compound; symmetry; system; functional; remark; result; observed
ZrTa2N4; No. 63; -; DFT-r2SCAN; -; "plasma frequency 3.42 eV; rms Fermi velocity 3.29 ×10⁵ m/s; resistivity times mean free path 16.8 ×10⁻¹⁶ Ω m²; lowest plasma frequency 2.54 eV; highest plasma frequency 4.17 eV; resistivity times mean free path along best axis 13.6 ×10⁻¹⁶ Ω m²"; -
Sr2UHfN4; P2/m; -; DFT-r2SCAN; -; volume 15.3 Å³/atom; -
Sc6NbO12; R-3; -; DFT-r2SCAN; without LO-TO splitting; highest zone-center phonon frequency 757 cm-1; -
AgI (silver iodide); No. 225; -; r²SCAN+rVV10; -; volume 27.9 Å³/atom; AgI (P6mm): volume = 34.45 Å³/atom (diffraction)
MgGa2GeN4; No. 121; -; DFT-r2SCAN; signs depend on the cell's orientation; "piezoelectric stress coefficient (e14) -0.43 C/m²; piezoelectric stress coefficient (e36) -0.58 C/m²"; -
MgHg2ZnSe4; No. 40; -; DFT-HSE06; doubtful: it includes the strain energy of another functional's geometry; energy relative to the I-42m order 8.607 meV/atom; -
(001)-oriented SrCa2Ir surface; No. 63; 18.4 Å thick; mBEEF; -; work function 2.85 eV; -
Na2Mg5Si4O14; No. 2; -; Boltzmann equation in r²SCAN+U; -; "share of the lattice thermal conductivity that is tunnelling between modes at 300 K by the Boltzmann equation in r2SCAN+U 23.64 %; ratio of the lattice thermal conductivity in r2SCAN+U at 300 K in the best direction to that in the worst 2.02; lattice thermal conductivity in r2SCAN+U at 300 K in the worst direction 2.03 W/(m K); mean width of the phonons, as a share of their frequency, in r2SCAN+U at 300 K 2.9 %; mean lattice thermal conductivity at 300 K by the Boltzmann equation in r2SCAN+U 3.31 W/(m K)"; -
Au2AgZn; Fm-3m; at 16 GPa; DFT-r2SCAN; -; volume 15.1 Å³/atom; -
orthorhombic silicon disulfide; -; -; HSE06+D3; -; volume 23.2 Å³/atom; volume = 24.96 Å³/atom (diffraction)
Rb2RhF5; P4/mmm; -; DFT-r2SCAN; -; volume 19.1 Å³/atom; -
BaAgSeF; P4/nmm; holes; HSE06 + spin-orbit coupling; -; highest power factor over relaxation time (with a coefficient of at least 100 microvolt per K, 300 K) 5.5 ×10¹⁰ W/(m K² s); -
K3NpO4; No. 13; -; DFT-r2SCAN; -; "vibrational free energy (50 K) 44 meV/atom; vibrational free energy (100 K) 41 meV/atom; vibrational free energy (200 K) 25 meV/atom; vibrational free energy (298 K) 0.0 meV/atom; vibrational free energy (600 K) -116 meV/atom; vibrational free energy (1000 K) -329 meV/atom"; -
orthorhombic-I zirconium dioxide; -; Cl_O defect, crystallographic site 8c, frac. coords. [0.13, 0.71, 0.37]; r²SCAN with HSE06 band edges; further charges may be stable; "zero phonon line (hole capture at charge 0) 4.77 eV; relaxation energy (hole capture at charge 0) 0.76 eV; mean phonon energy (hole capture at charge 0) 66 meV; lower bound on the Huang Rhys factor (hole capture at charge 0) 11.6; classical barrier to nonradiative capture (hole capture at charge 0) 5.30 eV; emission peak if radiative (hole capture at charge 0) 4.01 eV"; -
TlPu2Br6; P-31m; -; r²SCAN+U; -; "nearest neighbours (Pu–Br) 2.96 Å; nearest neighbours (Tl–Br) 3.35 Å"; -
ilmenite-type CuVO3; No. 148; temperature: 300, carriers: holes, doping: 19; AMSET, without screening, in r²SCAN+U with spin-orbit coupling; -; "mobility of holes at 300 K by AMSET 3 cm²/(V s); Seebeck coefficient with 10¹⁹ holes per cm³ at 300 K by AMSET 549 μV/K"; -
Tl2PbGeCl6; C2/m; -; DFT-HSE06; -; "calculated least direct gap 2.61 eV; calculated band gap with spin-orbit coupling 1.92 eV; calculated least direct gap with spin-orbit coupling 1.92 eV"; -
LiWCl6; No. 1; -; r²SCAN+U+rVV10; -; "hole mass (at 6° from [01−1]) 7.6 m_e; hole mass (at 2° from a) 16 m_e; hole mass (at 9° from [011]) 22 m_e"; -
Nb3NiAl2N; No. 227; -; DFT-r2SCAN; -; "interband ε2 (3 eV) 15; interband ε2 (5 eV) 10"; -
PdPt3Zn; No. 11; -; DFT-r2SCAN; -; "quadrupole coupling size (Zn) 7.76 MHz; highest NQR line (Zn) 2.29 MHz"; -
Ba3Se2S; Immm; holes; HSE06 + spin-orbit coupling; -; highest power factor over relaxation time (with a coefficient of at least 100 microvolt per K, 300 K) 16 ×10¹⁰ W/(m K² s); -
Ba3W2O9; No. 167; C_O defect, at (-0.0, 0.16, 0.09), Wyckoff 36f; r²SCAN with HSE06 band edges; further charges may be stable; "transition level above valence band (+2/-1) 3.02 eV; transition level below conduction band (+2/-1) 1.99 eV; transition level above valence band (-1/-2) 3.03 eV; transition level below conduction band (-1/-2) 1.98 eV"; -
AgAlGeO4; No. 5; -; DFT-r2SCAN; -; formation energy -1.98 eV/atom; -
C20H14CuN10O14S4; No. 2; -; r²SCAN+rVV10; -; bulk modulus 14 GPa; -
Mg2HgCdSe4; No. 121; -; r²SCAN+rVV10; -; "energy above hull 26 meV/atom; cohesive energy 3.02 eV/atom; density 5.15 g/cm³; formation energy with spin-orbit coupling -0.957 eV/atom"; -
Y3Ni2Al6; Im-3m; -; DFT-r2SCAN; -; "field gradient Vzz (Al) 2.04 ×10²¹ V/m²; field gradient's asymmetry (Al) 0.43; quadrupole coupling size (Al) 7.23 MHz; highest NQR line (Al) 2.10 MHz"; -
Na2W2O7 (sodium ditungstate); No. 36; -; DFT-r2SCAN; has imaginary modes; "most imaginary phonon frequency -73 cm-1; highest phonon frequency 1000 cm-1; highest longitudinal phonon frequency at gamma 973 cm-1"; -
C6H4CuN5; No. 2; electrons in the conduction band; r²SCAN + spin-orbit coupling; The electrons are so heavy that they may hop rather than move in bands, which the calculation assumes; "Seebeck coefficient at 900 K (doping 1e+18 per cm³) -803 μV/K; Seebeck coefficient at 900 K (doping 1e+19 per cm³) -605 μV/K; Seebeck coefficient at 900 K (doping 1e+20 per cm³) -407 μV/K; Seebeck coefficient at 900 K (doping 1e+21 per cm³) -209 μV/K"; -
orthorhombic lanthanum scandate; No. 62; -; DFT-HSE06; -; "density 5.811 g/cm³; mean distance to the nearest neighbour 2.153 Å; lattice constant a 5.791 Å; lattice constant b 8.085 Å; lattice constant c 5.660 Å; mean distance from Sc to its 6 nearest neighbours 2.104 Å"; density = 5.786 g/cm³ (perovskite, from unit-cell volume), a = 5.794, b = 8.095, c = 5.678 Å (295 K, on the paper's own axes)
Cu3TaTe4(110)/AlSb(110) junction; -; -; r²SCAN+rVV10 with HSE06 band edges; -; "valence offset (film less substrate) -0.20 eV; conduction offset (film less substrate) -0.13 eV"; -
Zn2Si2As3P; No. 5; v_As defect, crystallographic site 4c, frac. coords. [0.25, 0.76, 0.26]; r²SCAN with HSE06 band edges; -; zero phonon line (electron capture at charge 0) 1.02 eV; -
CaNb2O6 (calcium metaniobate); No. 162; -; DFT-HSE06; -; calculated band gap 5.17 eV; -